Computed values

Within r2SCAN meta-GGA, tetragonal Co1 Ti2 in I4/mmm, no. 139 is found to have a bulk modulus of 138 GPa.

trigonal Br9 Rb3 Sb2 in P-3m1, no. 164 (cell and ions relaxed in r2SCAN+rVV10) was studied in G₀W₀@r2SCAN, where its theoretical band gap equals 3.13 eV. When it is measured, the optical gap is 2.48 eV (at an unstated temperature).

Within r2SCAN meta-GGA, orthorhombic Ba2 H4 Pd1 in Pnma, no. 62 is found to have an electron density of states mass of 2.0 m_e, an effective density of conduction states at 300 K of 7.2e+19 per cm³, a distance to the next conduction band of 0.00 eV, a hole mass of 1.6 m_e, a hole density of states mass of 3.7 m_e and an effective density of valence states at 300 K of 1.8e+20 per cm³.

monoclinic O8 Pa2 Te1 in C2/m, no. 12 was studied in r2SCAN meta-GGA, where its volume equals 12.9 Å³ per atom.

Within r2SCAN with HSE06 band edges, P<sub>Si</sub> in y-Y<sub>2</sub>Si<sub>2</sub>O<sub>7</sub> (Wyckoff site 2e at 0.71, 0.25, 0.13, growth conditions giving the lowest defect formation energy) is found to have a formation energy with Fermi level at valence band top (charge +1) of -3.36 eV, a formation energy with Fermi level at valence band top (charge 0) of 2.29 eV and a formation energy with Fermi level at valence band top (charge -1) of 6.17 eV.

CuAl(001) [C2/m]/Pt<sub>2</sub>Si<sub>3</sub>(10-10) [P6<sub>3</sub>/mmc] was studied in r2SCAN+rVV10, where its work of separation equals 2.45 J/m², its shortest distance across equals 2.23 Å and its contact potential equals -0.52 eV.

orthorhombic Au3 In1 Sb2 in Cmcm, no. 63 was studied in N12, where its density of states within about 0.4 eV of the Fermi level equals 0.375 states/eV per atom.

Holes in rhombohedral Mg1 O6 Sc2 Sn1 in R3, no. 146 was studied in r2SCAN with spin–orbit coupling, where its highest power factor over relaxation time (300 K) equals 29 ×10¹⁰ W/(m K² s), its highest power factor over relaxation time (600 K) equals 29 ×10¹⁰ W/(m K² s) and its highest power factor over relaxation time (900 K) equals 26 ×10¹⁰ W/(m K² s).